W₃V₄Nb [Pmmm, No. 47]
functional: r2SCAN
volume: 14.7 Å³/atom

VTaO₄ [Cmmm, No. 65]
functional: r2SCAN+U
net moment: 0.00 μB/atom

GdCa₂O₃ [P3̄m1, No. 164]
functional: MACE-MPA-0 (machine-learned potential)
remark: not the ground state
shear modulus (Hill average): 64.01 GPa
Young's modulus (Hill average): 159.2 GPa
elastic constant C11: 188.2 GPa
elastic constant C12: 51.23 GPa
elastic constant C13: 60.16 GPa
elastic constant C33: 212.7 GPa

Au₃Ag₅ [P4/mmm, No. 123], on the lattice of Ag5Cu3
functional: PBEsol
density of states within about 0.2 eV of the Fermi level: 0.259 states/eV per atom

ScFrF₄ [Cmcm, No. 63]
functional: r2SCAN shifted to the HSE06 gap
refractive index at 589 nm (along a): 1.49
refractive index at 589 nm (along b): 1.52
refractive index at 589 nm (along c): 1.48

CuNbS3 [Pnma]
functional: r2SCAN
shear modulus: 26.0 GPa
Young's modulus: 65.7 GPa
Poisson ratio: 0.26
density: 4.20 g/cm³
hydrostatic bulk modulus: 44.0 GPa
universal anisotropy index: 0.92

GeTe [Pnma], at 600 K
functional: r2SCAN+rVV10
cubic forces at classical thermal displacements percent of harmonic: 29
four phonon percent of heat carrying phonons scattering: 29
tunnelling percent of conductivity: 6

BaCO3 [R3m]
functional: r2SCAN
highest mode slope: 2.8 cm-1/GPa
highest mode Gruneisen parameter: 0.07
least Gruneisen parameter of modes from 50 cm-1: -0.06
bulk modulus: 36 GPa
observed: BaCO3 (Pnma): bulk modulus 50.4 GPa (high-pressure X-ray diffraction)

T2-Al₂MgC₂ [P3̄m1, No. 164], carbon-on-aluminum antisite (C_{Al}), in the growth that favours it most
functional: r2SCAN with HSE06 band edges
formation energy with Fermi level at valence band top (charge +1): 2.70 eV
formation energy with Fermi level at valence band top (charge 0): 4.38 eV
formation energy with Fermi level at valence band top (charge -2): 8.49 eV
formation energy with Fermi level at valence band top (charge -3): 11.09 eV

LaCoAsN [P4/nmm]
functional: r2SCAN + spin-orbit coupling
orbital moments (spins along c, Co): 0.027 μB

Al₉Ag₄Ba [I4/mcm, No. 140]
functional: r2SCAN
states at the Fermi level: 0.39 per eV per atom

NiSc₂Si₃ [Fmmm, No. 69]
functional: r2SCAN
mean energy of a set of vacancies: 1.90 eV

AlGa₂In₂Sb₅ [I4̄m2, No. 119], (100) facet, 8.9 Å film
functional: WC
surface electron affinity: 3.82 eV

Ta₄Ba₅O₁₅ [P3̄m1, No. 164], niobium dopant on a barium site (Nb_{Ba}) (site 1 of 3), 1 in 5
functional: LDA
net spin moment of the cell: 1 μB
largest spin moment on one atom: 0.734 μB

MgPd2Ag3 [P6/mmm]
functional: HSE06
density of states within about 0.2 eV of the Fermi level: 0.243 states/eV per atom
shear modulus (Hill average): 33.03 GPa
Young's modulus (Hill average): 88.41 GPa
elastic constant C11: 128.6 GPa
elastic constant C12: 82.14 GPa
elastic constant C13: 54.76 GPa

Bi₂TbO₄Br [P4/mmm, No. 123], oxygen-on-bromine antisite (O_{Br})
functional: r2SCAN with HSE06 band edges
remark: further charges may be stable; 4f levels left out
transition level above valence band (+1/-1): 0.83 eV
transition level below conduction band (+1/-1): 1.45 eV

Sc₂LaN [R3̄m, No. 166], on the lattice of YSc2N
functional: rev-vdW-DF2
density of states within about 0.2 eV of the Fermi level: 1.135 states/eV per atom
mean Fermi velocity: 2.581 10⁵ m/s

ordered RuSn₀.₅Ge₀.₅ [P4/mmm, No. 123]
functional: r2SCAN
elastic constant (C11): 369 GPa
elastic constant (C12): 106 GPa
elastic constant (C13): 155 GPa
elastic constant (C33): 320 GPa
elastic constant (C44): 29.5 GPa
elastic constant (C66): 42.7 GPa

NdBN₂ [R3̄c, No. 167]
functional: r2SCAN shifted to the HSE06 gap
refractive index at 589 nm (across c): 2.51
refractive index at 589 nm (along c): 2.42

interface between ZrN and InP (001)
functional: r2SCAN
interface energy: 1.30 J/m²

film of crystalline Pt₃Ta on a-ZrO₂
functional: r2SCAN
remark: a learned potential made the glass; this method failed its lab check
effective work function: 4.485 eV

ordered Ge₀.₇₅Si₀.₂₅ [Pmma, No. 51]
functional: PET-MAD-S 1.6 (machine-learned potential)
lowest optical phonon at the zone centre (negative if imaginary): 70.46 cm⁻¹

polar orthorhombic ZrO₂, barium dopant on a zirconium site (Ba_{Zr})
functional: HSE06
transition level above valence band (0/-2): 1.62 eV
transition level below conduction band (0/-2): 3.88 eV

In₅CoZr [P4/mmm, No. 123]
functional: r2SCAN
field gradient Vzz (Zr): -1.59 ×10²¹ V/m²
field gradient's asymmetry (Zr): 0.00
quadrupole coupling size (Zr): 6.75 MHz
highest NQR line (Zr): 2.03 MHz
field gradient Vzz (Co): 0.99 ×10²¹ V/m²
field gradient's asymmetry (Co): 0.00